DFT results

Formula, Symmetry, Case, Method, Remark, Result, measured
Ag(001) deposited on AlN(10−10) (wurtzite type), -, -, r2SCAN+rVV10, this method failed its lab check, ideal work of separation (W_sep) 1.46 J m⁻²; interfacial work of adhesion (bounded above by 2γ of the metal) 1.46 J m⁻²; Young's contact angle 82 °, -
In3SnO6, Ia-3, -, DFT (r2SCAN), -, density 6.93 g/cm³; formation energy ΔE_cp relative to the most competing phases 82 meV atom⁻¹; atomization energy per atom 4.48 eV atom⁻¹; electronic density of states at the Fermi level N(E_F) 0.08 per eV per atom, -
monoclinic AgAu5Sn6, "C2/m, no. 12", -, DFT (r2SCAN), -, lightness (L*) 91; color coordinate a* 1; b* value 4; C* 5, -
triclinic Cu2WO4, "P-1, no. 2", "Zn-on-Cu substitution (ZnCu), Wyckoff 2i, x = 0.22, y = 0.7, z = 0.4, growth conditions giving the defect its lowest formation energy", r2SCAN with HSE06 band edges, -, "formation energy (charge +1, Fermi level at VBM) 0.16 eV; formation energy (charge 0, Fermi level at VBM) 1.74 eV; formation energy (charge -1, Fermi level at VBM) 3.80 eV", -
BiSbSeTe2, P2/m, "+1.5% uniaxial strain along [010], other dimensions held", r2SCAN+D3(BJ), -, strain energy per atom 1.700 meV atom⁻¹; tension-positive uniaxial stress 1.131 GPa, -
monoclinic SrLaI2Br2, "C2/c, no. 15", -, r2SCAN+rVV10, -, g(E_F) 0.095 per eV per atom, -
tetragonal Na4PuO5, "I4/m, no. 87", -, r2SCAN+U, -, highest spin moment in any atom-centred sphere 2.05 μ_B, -
orthorhombic ScZrZnIn, "Pmmm, no. 47", -, DFT (r2SCAN), -, "plasma energy ħω_p 3.83 eV; v_F,rms 5.19 ×10⁵ m/s; resistivity–mean free path product (ρλ) 18.2 ×10⁻¹⁶ Ω m²; smallest principal plasma frequency 1.99 eV; highest plasma frequency ω_p in any direction 4.48 eV; figure of merit ρλ along the optimal transport axis 13.4 ×10⁻¹⁶ Ω m²", -
triclinic RePCl9, "P-1, no. 2", -, r2SCAN+rVV10, -, E_f -0.91 eV atom⁻¹, -
orthorhombic Sb(SO4)F3, "P212121, no. 19", -, r2SCAN+rVV10, -, effective mass of electrons 0.71 mₑ, -
tetragonal TiTaFe2Ir2Al2, "P-4m2, no. 115", -, DFT (r2SCAN), -, Ti 3d PDOS at E_F (states/eV/Ti atom) 0.21; Ta 5d PDOS at E_F (states/eV/Ta atom) 0.17; Fe 3d PDOS at E_F (states/eV/Fe atom) 0.45; Ir 5d PDOS at E_F (states/eV/Ir atom) 0.18; Al 3p PDOS at E_F (states/eV/Al atom) 0.10, -
Cu8Au4Ga, Pmm2, -, DFT (r2SCAN), -, E_f 0.02 eV atom⁻¹, -
trigonal KLaHf2Te2O12, "P-3, no. 147", -, DFT (r2SCAN), -, surface energy weighted by Wulff facet area fractions 0.60 J m⁻²; Wulff area fraction of the main facet family 49 %; flatness of the equilibrium crystal shape 2.95; elongation of the equilibrium crystal habit 1; particle sphericity from the Wulff construction 0.74; formation energy E_f of 5 nm NPs -2.376 eV atom⁻¹, -
orthorhombic ScZr2Zn2, "Cmcm, no. 63", -, DFT (r2SCAN), -, elastic tensor component C11 130 GPa; elastic tensor component C12 80.9 GPa; elastic tensor component C13 71.3 GPa; elastic tensor component C22 172 GPa; elastic tensor component C23 39.6 GPa; elastic tensor component C33 167 GPa, -
"CaF2(110)/AlNbO4(20-1) interface, lattice match 2", -, -, r2SCAN+rVV10 with HSE06 band edges, -, VBO (CaF2 − AlNbO4) -3.36 eV; CBO (CaF2 − AlNbO4) 1.01 eV, -
orthorhombic BaRhAs2, "Fmm2, no. 42", -, DFT (r2SCAN), -, lightness (L*) 70; color coordinate a* -2; b* value 3; C* 4, -
C8H10N2, P21/c, -, r2SCAN+rVV10, -, valence-band separation E_v1 − E_v2 0.07 eV, -
tetragonal LaY2MgN, "P4/mmm, no. 123", -, DFT (r2SCAN), -, absolute value of eQV_zz/h at the nitrogen nucleus 0.429 MHz; highest pure quadrupole resonance frequency of nitrogen 0.322 MHz, -
trigonal HgP2, "P-3m1, no. 164", neutral Hg vacancy (VHg), r2SCAN+D4 with the RPA's correction, -, "formation energy of a neutral vacancy of the least electronegative element, including the random phase approximation correction 0.45 eV", -
quadruple perovskite TmCu3Mn4O12, "Im-3, no. 204", -, r2SCAN+U, -, electric field gradient V_zz at Tm 0.00 ×10²¹ V/m²; electric field gradient V_zz at Cu -8.98 ×10²¹ V/m²; asymmetry parameter η of the Cu EFG tensor 0.33; absolute value of eQV_zz/h at the copper nucleus 47.8 MHz; highest pure quadrupole resonance frequency of copper 24.3 MHz; electric field gradient V_zz at Mn -1.42 ×10²¹ V/m², -
rock-salt HfN, Fm-3m, +5.4% shear strain between [001] and [110], MS2, -, "near-Fermi-level density of states (DOS, window half-width ≈ 0.2 eV) 0.284 states/eV per atom; average Fermi velocity 11.21 10⁵ m/s; strain energy per atom 12.91 meV atom⁻¹; shear stress τ 6.774 GPa", -
Föppl-structure LiO, -, shear strain of +3% between the [0001] and [11-20] directions, HSE06+BSE, -, binding energy of the lowest zero-momentum exciton 2.555 eV; photon energy of the first optically allowed exciton resonance 3.630 eV, -
WCuAl2, Cmmm, -, DFT (r2SCAN), -, average interband dielectric loss factor ε″ over the 800–2500 nm band 21, -
Sb2O(SO4)2, P41212, -, hybrid DFT (HSE06), -, average volume per atom 15.9 Å³/atom, volume = 14.23 Å³/atom (diffraction)